Computed values

r2SCAN predicts that SrGaGe (space group P63/mmc) has a bulk modulus K of 51 GPa. r2SCAN gives hexagonal Ga5Al7O16 (space group No. 194) a bulk modulus K of 158 GPa. r²SCAN+rVV10 predicts that tetragonal Ca4BiSbS (space group No. 107) has a bulk modulus K of 43 GPa. r2SCAN predicts that tetragonal Ca2ScPt3Si4 (space group No. 115) has a bulk modulus K of 118 GPa. r2SCAN gives orthorhombic ScFe6Ga6 (space group No. 71) a bulk modulus K of 134 GPa. r2SCAN gives rhombohedral Sr4N2IBr (space group No. 166) a bulk modulus K of 48 GPa. r2SCAN gives tetragonal Mg2AuGa (space group No. 123) a bulk modulus K of 70 GPa. PBEsol predicts that ZrCo2Sb2 (space group I4/mmm) has a bulk modulus K of 136 GPa. r2SCAN gives monoclinic CsUVO6 (space group No. 14) a bulk modulus K of 40 GPa. r2SCAN predicts that YPdGa2 (space group Cmcm) has a bulk modulus K of 107 GPa. r²SCAN+rVV10 gives triclinic C7H5NdO7S (space group No. 2) a bulk modulus K of 47 GPa. As measured, Fe5Si3 (P63/mcm) has a bulk modulus of 172 GPa (Synchrotron XRD to 96 GPa). r2SCAN predicts that eta-Fe5Si3 has a bulk modulus K of 180 GPa.